Simulation summary

| Formula | Symmetry | System | measured | Functional | Remark | Result |
|---|---|---|---|---|---|---|
| SnFe2Zr | Fm-3m | - | - | r2SCAN | - | lowest optical phonon at the zone centre (negative if imaginary) 206.1 cm⁻¹ |
| Li4Rb2KCsTe4 | I4mm | -0.75% isotropic strain within the (001) plane | - | r2SCAN | - | lowest optical phonon at the zone centre (negative if imaginary) 53.17 cm⁻¹; mean electronic relative permittivity 4.157; long-wavelength refractive index (mean over directions) 2.039; birefringence (extraordinary less ordinary index) -0.069 |
| HgCd3O4 | Pmmm | -1.5% uniaxial strain along [010] | - | r2SCAN | - | lowest optical phonon at the zone centre (negative if imaginary) 72.03 cm⁻¹ |
| Au2MgF8 | C2/m | - | - | HSE06+D3(BJ) | - | lowest optical phonon at the zone centre (negative if imaginary) 33.39 cm⁻¹ |
| rock-salt zinc(II) oxide | - | [111] axis strained by -1.5%, remaining dimensions unchanged | unstrained ZnO (hexagonal, P63mc): size of the birefringence = 0.016 (at 589 nm); unstrained ZnO (wurtzite, P63mc): electronic permittivity = 3.7 (298 K), refractive index = 2.029 (one of two listed values) | PBEsol | - | lowest optical phonon at the zone centre (negative if imaginary) 248.9 cm⁻¹; mean electronic relative permittivity 5.353; long-wavelength refractive index (mean over directions) 2.314; birefringence (extraordinary less ordinary index) -0.009 |
| Bi2Mg2NaK | P4mm | - | - | r2SCAN | - | lowest optical phonon at the zone centre (negative if imaginary) 58.43 cm⁻¹ |
| SiSn | Cm | - | - | GFN1-xTB (tight binding) | - | lowest optical phonon at the zone centre (negative if imaginary) 19.79 cm⁻¹ |
| HfSnSi2O8 | P2/m | - | - | PBEsol | - | lowest optical phonon at the zone centre (negative if imaginary) 111.6 cm⁻¹; mean electronic relative permittivity 4.258; long-wavelength refractive index (mean over directions) 2.064 |
| LaSbO4 | I41/a | - | - | HISS | - | lowest optical phonon at the zone centre (negative if imaginary) 94.02 cm⁻¹ |
| TiAs (titanium monoarsenide) | P4/nmm | - | TiAs (P63/mmc): resistivity = 430 μΩ cm (powder, 300 K, four-lead) | PBEsol | - | lowest optical phonon at the zone centre (negative if imaginary) 88.42 cm⁻¹; resistivity from phonons at 300 K (in the basal plane) 18.68 μΩ cm; resistivity from phonons at 300 K (along c) 71.46 μΩ cm; electron-phonon coupling constant λ 0.396; electrons' mean free path at 300 K 5.017 nm |
| Zn2GeO4 (zinc orthogermanate) | Imma | - | Zn2GeO4 (R-3): refractive index = 1.769 (at 589 nm, middle principal value) | r2SCAN | - | lowest optical phonon at the zone centre (negative if imaginary) 93.70 cm⁻¹; mean electronic relative permittivity 4.082; long-wavelength refractive index (mean over directions) 2.021 |
| AlIrRuTi | F-43m | - | - | rev-vdW-DF2 | - | lowest optical phonon at the zone centre (negative if imaginary) 211.8 cm⁻¹ |
| galena (PbS) | Fm-3m | +1% biaxial strain in the (111) plane | - | PBEsol | - | lowest optical phonon at the zone centre (negative if imaginary) 60.32 cm⁻¹ |
| AuAgS2 | C2/m | - | - | r2SCAN | - | lowest optical phonon at the zone centre (negative if imaginary) 44.28 cm⁻¹ |
| Pt2Ni7 | P-31m | - | - | EAM (force field) | - | lowest optical phonon at the zone centre (negative if imaginary) 87.37 cm⁻¹ |
| TiIn3Sc3Se8 | R-3m | - | - | MACE-MPA-0 (machine-learned potential) | - | lowest optical phonon at the zone centre (negative if imaginary) 29.67 cm⁻¹ |
| Cu4NiZr | F-43m | - | - | r2SCAN | - | lowest optical phonon at the zone centre (negative if imaginary) 99.23 cm⁻¹ |
| RuSc2PbO6 | R3 | -1% isotropic strain within the (0001) plane | - | PBEsol | - | lowest optical phonon at the zone centre (negative if imaginary) 74.63 cm⁻¹ |
| Zr2VAl3 | R-3m | +1.2% uniaxial strain along [0001] | - | r2SCAN | - | lowest optical phonon at the zone centre (negative if imaginary) 142.7 cm⁻¹ |
| CuAu2 | P4/nmm | - | - | HSE06 | - | lowest optical phonon at the zone centre (negative if imaginary) 50.19 cm⁻¹ |
| CsI3 (caesium triiodide) | R-3m | - | - | r2SCAN | - | lowest optical phonon at the zone centre (negative if imaginary) 37.72 cm⁻¹; mean electronic relative permittivity 4.054; long-wavelength refractive index (mean over directions) 2.014; birefringence (extraordinary less ordinary index) 0.773 |
| Y2S2Se | Immm | - | - | PBEsol | - | lowest optical phonon at the zone centre (negative if imaginary) 57.36 cm⁻¹; mean electronic relative permittivity 6.593; long-wavelength refractive index (mean over directions) 2.568 |
| Ag2ScNaCl6 | R3 | +0.75% isotropic strain within the (0001) plane | - | r2SCAN | - | lowest optical phonon at the zone centre (negative if imaginary) 33.93 cm⁻¹; mean electronic relative permittivity 3.412; long-wavelength refractive index (mean over directions) 1.847; birefringence (extraordinary less ordinary index) -0.047 |
| BeLiVO4 | I-4 | +2.25% biaxial strain in the (100) plane, other dimensions held | - | PBEsol | - | lowest optical phonon at the zone centre (negative if imaginary) 207.2 cm⁻¹; mean electronic relative permittivity 3.470; long-wavelength refractive index (mean over directions) 1.863 |
| RbAu2PSe4 | I222 | - | - | PET-OMAD-S (machine-learned potential) | - | lowest optical phonon at the zone centre (negative if imaginary) 12.87 cm⁻¹ |
| Ni2PtPd | P4/mmm | keeping the FePtNi2 lattice | - | r2SCAN | - | lowest optical phonon at the zone centre (negative if imaginary) 129.0 cm⁻¹ |
| Sn2Ru2LaCa | P4mm | +4.5% biaxial (001) strain at constant perpendicular cell length | - | HSE06 | - | lowest optical phonon at the zone centre (negative if imaginary) 72.30 cm⁻¹ |
| Zn2Cd4SSe5 | P3m1 | - | - | PBEsol | - | lowest optical phonon at the zone centre (negative if imaginary) 22.60 cm⁻¹ |
| Al4SnC2Se | P-6m2 | - | - | PET-OMat-S (machine-learned potential) | - | lowest optical phonon at the zone centre (negative if imaginary) 43.25 cm⁻¹ |
| Zn3Hg2Se4Te | Imm2 | - | - | MACE-MPA-0 (machine-learned potential) | - | lowest optical phonon at the zone centre (negative if imaginary) 11.13 cm⁻¹ |
| MgMnO3 | R-3 | - | - | PBEsol | not the ground state | lowest optical phonon at the zone centre (negative if imaginary) 246.7 cm⁻¹ |
| Ba2V2Se2OF2 | I4/mmm | +1.5% uniaxial strain along [100], other dimensions held | - | SevenNet-0 (machine-learned potential) | not the ground state | lowest optical phonon at the zone centre (negative if imaginary) -177.6 cm⁻¹ |